First-principles data

tellurantimony (antimony telluride) by r²SCANh, Reuss's bound, as under hydrostatic pressure -> compression modulus 17 GPa; vs lab value: bulk modulus = 40 GPa (equation of state with B' = 4.0)
TiV8 (space group P-3m1, trigonal) by DFT (PBEsol) -> compression modulus 182 GPa
ZrTiSi4 (space group Amm2, orthorhombic) by r2SCAN meta-GGA -> compression modulus 133 GPa
Ti2TeS2 (space group P21/m) by r2SCAN meta-GGA -> compression modulus 48 GPa
Cs3PbSb3 (space group Cm, monoclinic) by r²SCAN+rVV10 -> compression modulus 19 GPa
BaHg2O2Cl2 (space group P4/mbm) by r2SCAN meta-GGA -> compression modulus 49 GPa
Sc4GeO8 (space group C2/m, monoclinic) by SevenNet-l3i5+D3(BJ) (machine-learned potential) -> compression modulus 124 GPa
Tl2CaBr4 (space group Pbam, orthorhombic) by r²SCAN+rVV10 -> compression modulus 20 GPa
ScZrZn17 (space group R3m) by r2SCAN meta-GGA -> compression modulus 105 GPa
AgAu6In2 (space group P42/mnm) by r2SCAN meta-GGA -> compression modulus 126 GPa
HfB2O5 (space group P2_1/c, monoclinic) by r²SCANh -> compression modulus 246 GPa; vs lab value: bulk modulus = 223 GPa (single crystal, synchrotron single-crystal X-ray diffraction in a diamond anvil cell)
SiSeS (space group I2_12_12_1, orthorhombic) by r2SCAN meta-GGA -> compression modulus 27 GPa